Computed values

Experiment gives unstrained PtTe2 (P-3m1) a volume of 24.43 Å³/atom (diffraction). Within PET-OMat-S (machine-learned potential), 1T-platinum ditelluride (+1% uniaxial deformation along [11-20]) is found to have a volume of 26 Å^3/atom.

Within PBEsol, SrAg2PbCl6 (space group R-3) (at 1.5 GPa) is found to have a lowest ω<sub>opt</sub>(Γ) (< 0 if imaginary) of 33.72 cm^-1, a direction-averaged optical dielectric constant of 4.000, an isotropically averaged refractive index n(λ → ∞) of 2.000 and a birefringence Δn (n<sub>e</sub> − n<sub>o</sub>) of 0.071.

Within PBEsol, titanium dioxide (space group Pa-3) (with the lattice vectors of GeO<sub>2</sub>) is found to have a Γ-point frequency of the computational cell's topmost phonon branch of 752.7 cm^-1.

Within r²SCAN with HSE06 band edges, Sr-site La (La<sub>Sr</sub>) in double perovskite strontium yttrium tantalate (at the allowed chemical potentials that minimize its formation energy) (remark: further charges may be stable) is found to have an energy of defect formation with the Fermi level at the gap centre of -1.48 eV.

La<sub>2</sub>CrMoO<sub>8</sub> (space group C2) was studied in PBEsol, where its magnetic moment equals 0.2 μB per atom.

Within r²SCAN + SOC, Li<sub>2</sub>PaSbO<sub>6</sub> (space group R-3) is found to have a r2SCAN band gap with spin-orbit coupling of 3.34 eV.

Pd<sub>20</sub>Ag<sub>3</sub>P<sub>6</sub> (space group Fm-3m) was studied in r2SCAN (remark: metallic, and in good metals electrons carry most of the heat), where its Pugh's ductility index (B/G) equals 4.19, its longitudinal sound velocity equals 4.69 km/s, its transverse speed of sound equals 2.00 km/s, its average acoustic velocity equals 2.26 km/s, its θ<sub>Debye</sub> equals 272 K and its minimum lattice thermal conductivity equals 0.79 W/mK.

Tl-site Pb (Pb<sub>Tl</sub>) in TlTaS<sub>3</sub> (space group Pnma) (at the allowed chemical potentials that minimize its formation energy) was studied in r²SCAN with HSE06 band edges, where its defect formation energy of the +1 charge state for E<sub>F</sub> at the valence band edge equals -0.75 eV, its defect formation energy of the 0 charge state for E<sub>F</sub> at the valence band edge equals 0.34 eV and its defect formation energy of the -1 charge state for E<sub>F</sub> at the valence band edge equals 1.97 eV.

Sr<sub>2</sub>MgAu<sub>2</sub>Zn (space group Ibam) was studied in r2SCAN, where its modulus of the magnesium nuclear quadrupole coupling e²Qq/h equals 1.68 MHz, its highest Mg NQR frequency equals 0.477 MHz, its electric field gradient V<sub>zz</sub> at Zn equals 0.81 ×10²¹ V/m², its Zn quadrupolar asymmetry parameter η<sub>Q</sub> equals 0.31, its modulus of the zinc nuclear quadrupole coupling e²Qq/h equals 2.37 MHz and its highest Zn NQR frequency equals 0.699 MHz.

Within r²SCAN shifted to the HSE06 gap, beta-cadmium oxalate is found to have an optical absorption edge at 1 μm⁻¹ (direct transitions only) of 5.22 eV, a calculated onset–gap separation (E<sub>onset</sub> − E<sub>gap</sub>) of 0.09 eV, an optical absorption edge at 10 μm⁻¹ (direct transitions only) of 5.48 eV, a coefficient of direct absorption for 589 nm light of 0.00 per μm and a maximum theoretical PV efficiency for a 0.5-micrometer-thick absorber (direct absorption only) of 0.0 %.

Within r²SCAN + SOC, ScNi<sub>4</sub> (space group C2/m) is found to have a hardness parameter κ of 1.92, a theoretical maximum energy product of 8 kJ/m³ and a spin-only magnetisation of 0.20 T.

Within r2SCAN, Hf<sub>5</sub>C<sub>4</sub>N (space group C2/m) is found to have a mass per unit volume of 12.86 g/cm3, a signed distance to the hull of all other phases (positive above) of 1 meV/atom, an E<sub>coh</sub> of 8.01 eV atom⁻¹ and a Fermi-level density of states of 0.14 per eV per atom.

MnAlSi (space group P4/nmm) was studied in r2SCAN, where its Pugh's ductility index (B/G) equals 1.65, its longitudinal sound velocity equals 7.46 km/s, its transverse speed of sound equals 4.32 km/s, its average acoustic velocity equals 4.80 km/s, its θ<sub>Debye</sub> equals 593 K and its minimum lattice thermal conductivity equals 1.5 W/mK.

Within HISS, the (11-20) surface of FeCo<sub>3</sub> (space group R-3m) (7.4 Å thick layer) (remark: doubtful) is found to have an E<sub>vac</sub> − E<sub>F</sub> of 4.2 eV.

Within r2SCAN, ordered Sr<sub>0.5</sub>Ca<sub>0.5</sub>F<sub>2</sub> (space group P4/mmm) (calculated at 600 K) is found to have a phonon frequency at which cumulative κ<sub>lat</sub> reaches 50% of the total of 80 cm^-1 and a phonon frequency at which cumulative κ<sub>lat</sub> reaches 90% of the total of 247 cm^-1.

FrNa2NbSe4 (space group I-42m) was studied in r²SCAN+rVV10, where its effective hole mass parallel to the ab plane equals 2.0 m₀ and its hole effective mass along the c axis equals 2.5 m₀.